Calculated properties

| Crystal | Symmetry | System | Theory | Harmonic heat capacity at 298 K by r2SCAN [J/(mol K)] | expt. |
|---|---|---|---|---|---|
| monoclinic YCu2ScTe4 | P2/m, no. 10 | - | r2SCAN, harmonic, at constant volume | 193.6 | - |
| rhombohedral PtSnSi | R-3m, no. 166 | - | r2SCAN+rVV10, harmonic, at constant volume | 69.3 | - |
| Mn5Ga3 | Cmmm | - | r2SCAN, harmonic, at constant volume | 188.0 | - |
| Al7C3N3 | P63mc | - | r2SCAN, harmonic, at constant volume | 208 | - |
| tetragonal ordered AgIn0.5Al0.5Se2 | I-4, no. 82 | - | r2SCAN+rVV10, harmonic, at constant volume | 94.0 | - |
| rhombohedral Zr3NbC4 | R-3m, no. 166 | - | r2SCAN, harmonic, at constant volume | 149.6 | - |
| TiGa3 | Pm-3m | - | r2SCAN, harmonic, at constant volume | 95.2 | - |
| Zn4O3S | Pmn21 | - | r2SCAN, harmonic, at constant volume | 165.6 | - |
| LiI | Fm-3m | - | r2SCAN, harmonic, at constant volume | 48.2 | heat capacity = 51 J/(mol K) (298.15 K, evaluated compilation) |
| tetragonal BaPd5Sb4 | I-4, no. 82 | element: Ba | r2SCAN, harmonic, at constant volume | 241 | - |
| TiTaN | P3m1 | - | r2SCAN, harmonic, at constant volume | 59.7 | - |
| rhombohedral B4CN4 | R-3c, no. 167 | - | r2SCAN+rVV10, harmonic, at constant volume | 86.4 | - |
| Cd2Ta2O7 | Fd-3m | element: Cd | r2SCAN, harmonic, at constant volume | 219 | - |
| BiScSe3 | Pnma | - | r2SCAN+rVV10, harmonic, at constant volume | 119.5 | - |
| Ag2S | P212121 | - | r2SCAN, harmonic, at constant volume | 71.7 | Ag2S (P21/c): heat capacity = 77 J/(mol K) (298 K) |
| orthorhombic Y3HfN4 | Cmmm, no. 65 | - | r2SCAN, harmonic, at constant volume | 162.4 | - |
| monoclinic K2NaSbO4 | P2/c, no. 13 | - | r2SCAN, harmonic, at constant volume | 164.8 | - |
| PdPtS2 | Pmmm | - | r2SCAN, harmonic, at constant volume | 86.8 | - |
| hexagonal TiC (titanium carbide) | P63/mmc, no. 194 | - | r2SCAN, harmonic, at constant volume | 35.6 | TiC (NaCl type, Fm-3m): heat capacity = 33.8 J/(mol K) |
| hexagonal Fe3GaGe2 | P6/mmm, no. 191 | - | r2SCAN, harmonic, at constant volume | 137.4 | - |
| tetragonal CuAg | P4/nmm, no. 129 | - | r2SCAN, harmonic, at constant volume | 47.8 | - |
| rhombohedral Ti5C4O | R-3m, no. 166 | - | r2SCAN, harmonic, at constant volume | 179 | - |
| orthorhombic TaMo2GaB4 | Pmmm, no. 47 | - | r2SCAN, harmonic, at constant volume | 144.0 | - |
| AgMg2GaTe4 | I-42m | - | r2SCAN+rVV10, harmonic, at constant volume | 189.6 | - |